When Ba2SrSnSe4 (P2/m) is calculated with r²SCAN+rVV10, the second-order elastic constant C11 is 77.0 GPa, the second-order elastic constant C12 is 24.3 GPa, the second-order elastic constant C13 is 35.0 GPa, the second-order elastic constant C22 is 75.4 GPa, the second-order elastic constant C23 is 34.1 GPa and the second-order elastic constant C33 is 67.2 GPa.
When NaBiIn2Br6 (P2_1/c) is calculated with r²SCAN+rVV10, the V_zz(Na) is 0.27 ×10²¹ V/m², the (V_xx − V_yy)/V_zz at the Na site is 0.26, the magnitude of e²qQ/h at the Na site is 0.677 MHz, the highest Na NQR frequency is 0.342 MHz, the V_zz(Bi) is 3.86 ×10²¹ V/m² and the (V_xx − V_yy)/V_zz at the Bi site is 0.95.
When ordered CuAlS1.5Te0.5 (C2) (+2.25% biaxial strain parallel to (100)) is calculated with r²SCAN, the ε(0) is 8.9.
When AgIn2SbTe2 (I-4m2) is calculated with r²SCAN + SOC (remark: The undoped crystal's own electrons and holes change the coefficient by 10 μV/K or more up to 10¹⁹ per cm³ at 300 K, up to 10¹⁹ at 600 K and up to 10²⁰ at 900 K, and the second set's often at heavier doping and lower temperature too. Those values, of which some even have their sign reversed, hang on the gap, and on giving electrons and holes the same relaxation time. r2SCAN usually makes a gap too narrow. HSE06 gives these bands a gap of 0.28 eV), the intrinsic Seebeck coefficient at 600 K is -66 μV K⁻¹ and the intrinsic Seebeck coefficient at 900 K is -70 μV K⁻¹.
We ran r²SCAN on Co6Si2B (P-62m) and found that its heat of formation is -0.24 eV/atom.
When amorphous Ca45Ni22Zr20B13 is calculated with r²SCAN (remark: a learned potential made the glass), the gravimetric density is 3.233 g/cm^3, the average CN is 11.483, the average bond length is 3.217 Å and the ΔE_f is -0.064 eV/atom.
We ran r²SCAN on Ba3Cu2O4Cl2 (Pmma) and found that its atomic volume is 19.0 A^3/atom. Experimentally, it has a volume of 18.88 Å³/atom (diffraction).
When PtAg8 (I4/mmm) is calculated with MACE-MPA-0 (machine-learned potential), the incompressibility is 95 GPa.
We ran r²SCAN on CaLa7Sc8O24 (Pm) and found that its incompressibility is 163 GPa.
When RbAlF4 (P4/mmm) is calculated with r²SCAN, the Pugh's ductility index (B/G) is 1.82, the longitudinal sound velocity v_L is 5.51 km/s, the speed of sound (transverse waves) is 3.10 km/s, the mean sound speed is 3.45 km/s, the Debye temperature θ_D is 427 K and the κ_min is 1.1 W/(m·K).
When Sn(100) on LaPO4(010) (monazite structure) is calculated with r²SCAN+rVV10 (remark: this method failed a lab check: a work of adhesion's change between two substrates), the work of interfacial separation per unit area is 0.370 J/m2, the work of adhesion (lesser of the work of separation and twice the metal surface energy) is 0.374 J/m2 and the contact angle (CA) is 112 °.
When the titanium 2p3/2 core state in ordered BaZr0.75Ti0.25O3 (P4/mmm) is calculated with HSE, the core-level-to-VBM binding energy difference is 455.70 eV.